First-principles data

crystal & space group & case & functional & remark & result & experiment \\
\hline
monoclinic C14H20Se4 & P21/c & - & HSE06 hybrid DFT & - & calculated band-gap energy 4.11 eV & - \\
tetragonal AlBAs2 & P-4m2 & -1.5% biaxial strain in the (001) plane & HSE06 hybrid DFT & without LO-TO splitting & highest-frequency Γ mode without LO–TO splitting 658 cm⁻¹ & - \\
rock salt InP & Fm-3m & - & DFT (PBEsol) & without LO-TO splitting & highest-frequency Γ mode without LO–TO splitting 173 cm⁻¹ & InP (zinc blende (B3), F-43m): highest zone-centre phonon = 306.9 cm⁻¹ (confocal micro-Raman) \\
amorphous Zn0.46In0.39Zr0.15O1.34 & - & - & r2SCAN meta-GGA & a learned potential made the glass & static dielectric constant ε_0 16.7 & - \\